Computed values

Compound & Space group & System & observed & Method & Remark & Result \\
\hline
NiAs-type CuSn & - & biaxially strained by +2% in the (0001) plane & unstrained CuSn (P63/mmc): volume 19.33 Å³/atom (diffraction) & r²SCAN & - & average volume per atom 19.1 Å³ per atom \\
LaRuSb3 & Pbcm & - & - & r2SCAN+rVV10 & - & principal component of the electric field gradient at the lanthanum site -4.01 ×10²¹ V/m²; La quadrupolar asymmetry parameter η_Q 0.98; unsigned quadrupole coupling constant (QCC) of La 20.0 MHz; highest pure quadrupole resonance frequency of lanthanum 3.85 MHz; principal component of the electric field gradient at the ruthenium site 2.08 ×10²¹ V/m²; Ru quadrupolar asymmetry parameter η_Q 0.64 \\
cubic Cd₃Sb₄Sr₃ & I-43d & - & - & r2SCANh & - & magnetization M 0.00 μB per atom \\
orthorhombic Cl₂IRu & Cmcm & - & - & r2SCAN+rVV10 & - & magnetization M 0.07 μB per atom \\
monoclinic Ce₂O₆Rb₃Sr & C2/m & - & - & r2SCAN+U & - & n(Rb 4p) per atom summed over filled states 5.9; centroid of the occupied Rb 4p PDOS (E_F = 0) -12.40 eV; n(Ce 5d) per atom summed over filled states 1.4; centroid of the occupied Ce 5d PDOS (E_F = 0) -3.95 eV; n(Ce 4f) per atom summed over filled states 1.0; centroid of the occupied Ce 4f PDOS (E_F = 0) -1.42 eV \\
monoclinic HO₃V & P2₁/m & - & - & r2SCAN+rVV10 & - & effective hole mass along a direction 2° from the a axis 5.4 m_0; b-axis hole mass m_h,b 7.6 m_0; effective mass of holes at 2° to the ab-plane normal 43 m_0 \\
monoclinic Ca₅Ge₂N₆ & C2/m & - & - & r²SCAN & - & heat of formation -0.94 eV/atom \\
triclinic C₆H₆As₂Cl₄N₂ & P-1 & - & - & HSE06 & - & theoretical min. direct gap 3.88 eV; theoretical band gap including spin-orbit coupling 3.78 eV \\
orthorhombic Au₂GePd₃ & Cmmm & - & - & r²SCAN & - & Pd-4d N(E_F) per eV per Pd atom 0.28; Au-5d N(E_F) per eV per Au atom 0.10; Ge-4s N(E_F) per eV per Ge atom 0.10; Ge-4p N(E_F) per eV per Ge atom 0.41 \\
monoclinic AgCoLa₂ & P2₁/m & - & - & r²SCAN & - & heat of formation -0.10 eV/atom \\
ThSi2-type yttrium disilicide & - & V_Y⁰ defect, in the yttrium-rich limit & - & r²SCAN & - & energy of formation with atoms fixed at their unrelaxed positions 3.27 eV \\
MgSn2VO6 & R-3 & - & - & DFT (HSE06) & - & bandgap of the HSE06 calculation used as input to G0W0 1.07 eV \\
orthorhombic SbSeY₂ & Pmmn & - & - & r²SCAN & - & coherence length ξ of the defect-free superconductor calculated with the r2SCAN functional 3671 nm; defect-free London length λ_L with the r2SCAN functional 54 nm; r2SCAN-calculated λ × mean-squared phonon energy 85 meV²; ω_log (r2SCAN) 13.2 meV \\
rock-salt LaN & Fm-3m & electrons & - & r2SCAN with spin–orbit coupling & The undoped crystal's own electrons and holes change the coefficient by 10 μV/K or more up to 10¹⁹ per cm³ at 300 K, up to 10²⁰ at 600 K and up to 10²⁰ at 900 K, and the second set's often at heavier doping and lower temperature too. Those values hang on the gap, and on giving electrons and holes the same relaxation time. r2SCAN usually makes a gap too narrow. HSE06 gives these bands a gap of 0.65 eV & thermopower S with 1e+18 carriers/cm³ at 900 K -58 uV/K; thermopower S with 1e+19 carriers/cm³ at 900 K -69 uV/K; thermopower S with 1e+20 carriers/cm³ at 900 K -134 uV/K; thermopower S with 1e+21 carriers/cm³ at 900 K -79 uV/K \\
Au₂BaMgZn & - & (100)-oriented film, thickness of about 9 Å, with substitution of the outermost Au by Pd & - & PBEsol & - & nearest-neighbor distance averaged over all atoms 2.724 Å; z_max − z_min of the atomic positions 6.407 Å; distance from a substituted site to the nearest host atom in the film 2.532 Å \\
tetragonal BaLaSb & I4/mmm & Bi_Sb defect, 1 out of 10 & - & r²SCAN & - & length of lattice vector a 5.007 Å; c-axis length 18.57 Å; mean dopant–neighbour distance over the 9 closest atoms 3.588 Å; per-atom volume change ΔV/V_0 0.414 % \\
rhombohedral ordered Ga₀.₈Al₀.₂As₀.₂Sb₀.₈ & R3m & - & - & PET-OMAD-S (machine-learned potential) & - & lowest optical phonon frequency at Γ (imaginary shown as negative) 31.81 cm^-1; mean phonon thermal conductivity κ_ph at a temperature of 300 K 16.34 W m-1 K-1; phonon thermal conductivity perpendicular to the c-axis at 300 K 17.70 W m-1 K-1; κ_l,avg (300 K, no isotope scattering) 16.59 W m-1 K-1 \\
tetragonal PdRuTi₄ & P4/mmm & biaxially strained by -2% in the (001) plane & - & PBEsol & - & lowest optical phonon frequency at Γ (imaginary shown as negative) 105.5 cm^-1 \\
orthorhombic BiNb₂Ti & Cmcm & - & - & r²SCAN & - & elastic stiffness constant C44 25.0 GPa; elastic stiffness constant C55 60.0 GPa; elastic stiffness constant C66 32.2 GPa \\
MgSSe (Se fraction 0.6875)/Hg₀.₃₇₅Cd₀.₆₂₅S₀.₀₆₂₅Se₀.₉₃₇₅, strained to InP (001) & - & - & - & HSE06 with spin–orbit coupling & - & CBO (Hg₀.₃₇₅Cd₀.₆₂₅S₀.₀₆₂₅Se₀.₉₃₇₅ − MgS₀.₃₁₂₅Se₀.₆₈₇₅) -1.87 eV; VBO (MgS₀.₃₁₂₅Se₀.₆₈₇₅ − Hg₀.₃₇₅Cd₀.₆₂₅S₀.₀₆₂₅Se₀.₉₃₇₅) -1.13 eV; theoretical E_g(MgS₀.₃₁₂₅Se₀.₆₈₇₅) 3.65 eV; theoretical E_g(Hg₀.₃₇₅Cd₀.₆₂₅S₀.₀₆₂₅Se₀.₉₃₇₅) 0.659 eV \\
monoclinic F₇SiY & P2₁ & at T = 300 K & - & r²SCAN & - & lattice thermal conductivity (κ_l) along [100] 2.3 W m-1 K-1; κ_L,b 3.1 W m-1 K-1; lattice thermal conductivity κ_l in the c direction 1.8 W m-1 K-1 \\
monoclinic ordered Cu₂CdGeSe₀.₅S₀.₅Te₃ & Cm & biaxially strained by -1.5% in the (001) plane & - & N12 & doubtful: the gap is so narrow that the bands may be crossed or inverted & theoretical smallest valence-to-conduction band gap at the same k-point 0.049 eV \\
triclinic InS₄Sr₂ & P-1 & - & - & r2SCAN+rVV10 & - & electron DOS effective mass 2.6 m_0; conduction band effective density of states N_c at 300 K 1.1e+20 cm⁻³; energy separation between the two lowest conduction bands 0.00 eV; m_h 2.8 m_0; density of states effective mass of holes 4.5 m_0; valence-band effective DOS at 300 K 2.4e+20 cm⁻³ \\
glassy In₅As₃₈Se₅₇ & - & - & - & r2SCAN with HSE06's shift & a learned potential made the glass & index of refraction (n) for 1550 nm light 2.986 \\
monoclinic Nb₂O₆Y(010) surface & C2/m & 5.7 Å thick film & - & r²SCAN & - & surface energy σ 1.03 J/m2 \\
tetragonal Ac₂BaBeS₅ & I4/mcm & - & - & r²SCAN & - & ΔE_hull 0.0 meV/atom; cohesive energy of the solid 5.33 eV/atom; mass density 5.70 g/cm3; formation energy with SOC -2.251 eV/atom \\
orthorhombic magnesium diselenite (MgSe₂O₅) & Pbcn & F_O defect, Wyckoff position 8d at (0.19, 0.21, 0.16) & - & r2SCAN with HSE06 band edges & - & unpaired electron count at charge +1 0.00; unpaired electron count at charge 0 1; unpaired electron count at charge -1 0.00 \\
tetragonal Ag₅AlZn₄ & P4/mmm & - & - & r²SCAN & - & K_0 109 GPa \\
triclinic Cl₈H₂MoTl & P-1 & - & - & r2SCAN+U+rVV10 & - & mean Bader charge on thallium atoms 0.84 e; mean Bader charge on molybdenum atoms 2.17 e; mean Bader charge on hydrogen atoms 0.38 e; mean Bader charge on chlorine atoms -0.47 e \\
wurtzite gallium mononitride & P6₃mc & (Hᵢ–Sc_Ga) defect complex & - & HSE06 & - & E_bind (Sc_Ga⁰ + Hᵢ⁺ ⇌ (Sc_Ga–Hᵢ)⁺, > 0 is attractive) 0.47 eV; E_bind (Sc_Ga⁰ + Hᵢ⁻ ⇌ (Sc_Ga–Hᵢ)⁻, > 0 is attractive) 0.62 eV \\
ScPtSi & Pnma & - & - & PBEsol & - & rigidity modulus 65 GPa; modulus of elasticity 171 GPa \\
trigonal FNNi & P-3m1 & - & - & GW (G0W0@r2SCAN) & - & separation of the spin-resolved valence band edges E_v↑ and E_v↓ 0.14 eV; QP renormalization factor Z_VBM 0.66; quasiparticle residue at the bottom of the conduction band 0.71 \\